Calculated properties

According to r²SCAN, BaPt₂S₃ (space group P4₁2₁2) has an average Bader charge of Ba of 1.51 e, an average Bader charge of Pt of 0.16 e and an average Bader charge of S of -0.61 e. According to HISS, InTaO4 (space group Cmmm) (remark: without LO-TO splitting) has a highest-frequency Γ mode without LO–TO splitting of 851 1/cm. In experiments on InTaO4 (P2/c), the highest zone-centre phonon is 829 cm⁻¹ (powder, Raman scattering). According to r²SCAN with spin–orbit coupling, n-type carriers in TeSe₃O (space group P1) (remark: The undoped crystal's own electrons and holes change the coefficient by 10 μV/K or more up to 10¹⁸ per cm³ at 900 K, and the second set's often at heavier doping and lower temperature too. Those values hang on the gap, and on giving electrons and holes the same relaxation time. r2SCAN usually makes a gap too narrow. HSE06 gives these bands a gap of 1.70 eV) has a Seebeck coefficient (1e+18 cm⁻³ doping, 300 K) of -590 μV K⁻¹, a Seebeck coefficient (1e+19 cm⁻³ doping, 300 K) of -394 μV K⁻¹, a Seebeck coefficient (1e+20 cm⁻³ doping, 300 K) of -211 μV K⁻¹ and a Seebeck coefficient (1e+21 cm⁻³ doping, 300 K) of -73 μV K⁻¹. At the r²SCAN level, Fe₅Ga₃Si₂ (space group Cmcm) shows a Fe 3d PDOS per atom integrated over occupied states of 6.8, an E_F-referenced center of mass of the occupied Fe 3d partial DOS of -2.77 eV, a Ga 4s PDOS per atom integrated over occupied states of 1.1, an E_F-referenced center of mass of the occupied Ga 4s partial DOS of -7.02 eV, a Ga 4p PDOS per atom integrated over occupied states of 2.3 and an E_F-referenced center of mass of the occupied Ga 4p partial DOS of -4.09 eV. At the r²SCAN level, Na₂Zn(PO₄)(OH) (space group P2₁/c) shows a magnitude of C_Q(H) of 0.237 MHz, a highest zero-field quadrupole resonance frequency of the H nuclei of 0.182 MHz, an EFG V_zz (P) of -2.81 ×10²¹ V/m² and an asymmetry parameter of the electric field gradient at P of 0.71. According to r²SCAN with spin–orbit coupling, KGaSiO₄ (space group P31c) has a magnitude of the valence-band spin splitting of 0.00 meV and a conduction band spin-splitting energy of 0.00 meV. At the HSE06 level, β-Sn (space group I41/amd) (-0.8% biaxial strain in the (100) plane) shows a lowest q = 0 optical phonon frequency ν_opt (minus sign if imaginary) of 46.76 1/cm. At the rMS-RPBEl level, WAlO₄ (space group Cmmm) (-4.5% strain along [001], no Poisson relaxation) shows an electronic DOS in a window of about ±0.2 eV centered on the Fermi energy of 0.178 states/eV per atom, a strain energy of 33.32 meV/atom and a stress along the uniaxial loading direction (positive for tension) of -24.07 GPa. According to mBJ, RhBiS (space group P213) (at 3 GPa) has a hole effective mass (harmonic mean over directions) of 0.391 mₑ. At the r²SCAN+U level, Mn₂HfWO₈ (space group Cmmm) shows a r.m.s. amplitude of vibration of manganese parallel to the a axis at 298 K of 0.058 Å, a r.m.s. amplitude of vibration of manganese parallel to the b axis at 298 K of 0.082 Å, a 298 K rms displacement ⟨u_c²⟩^(1/2) of manganese atoms of 0.057 Å, a r.m.s. amplitude of vibration of hafnium parallel to the a axis at 298 K of 0.058 Å, a r.m.s. amplitude of vibration of hafnium parallel to the b axis at 298 K of 0.106 Å and a 298 K rms displacement ⟨u_c²⟩^(1/2) of hafnium atoms of 0.053 Å. At the r²SCANh level, Rb4Hf4Ge3O16 (space group Pc) shows an electronic dielectric constant of 2.52, a min ω_opt(Γ) of 24 1/cm and an ω_max(Γ) with LO–TO splitting of 858 1/cm. According to PBEsol, wurtzite BeSe (space group P63mc) (+1.5% shear strain between [1-100] and [11-20]) has a lowest q = 0 optical phonon frequency ν_opt (minus sign if imaginary) of 93.93 1/cm, an average lattice thermal conductivity at 300 K of 88.37 W m⁻¹ K⁻¹, a κ_L (⊥ c, 300 K) of 89.51 W m⁻¹ K⁻¹, a c-axis κ_lat at 300 K of 86.09 W m⁻¹ K⁻¹ and an average κ_L at 300 K (isotopically pure) of 199.9 W m⁻¹ K⁻¹. According to r²SCAN, CaPdAs₂ (space group Cmcm) has a formation energy per atom of -0.79 eV per atom. At the r²SCAN level, Y₄IrIn (space group F4̄3m) shows an Y 4d contribution to N(E_F) in states per eV per Y atom of 0.61, an Ir 5d contribution to N(E_F) in states per eV per Ir atom of 0.11, an In 5s contribution to N(E_F) in states per eV per In atom of 0.007 and an In 5p contribution to N(E_F) in states per eV per In atom of 0.27. According to PBEsol, In₂NP (space group P3m1) (P = 0.5 GPa) has a lowest q = 0 optical phonon frequency ν_opt (minus sign if imaginary) of 30.02 1/cm. At the vdW-DF-C09 level, Mg₆CdO₇ (space group Immm) (at the lattice parameters of Mg₆ZnO₇) shows a calculated VBM–CBM gap of 2.85 eV.